The first ionization energy is 4.07 eV for francium, 5.28 eV for radium, 5.38 eV for actinium, 6.31 eV for thorium, 6.19 eV for uranium and 6.27 eV for neptunium.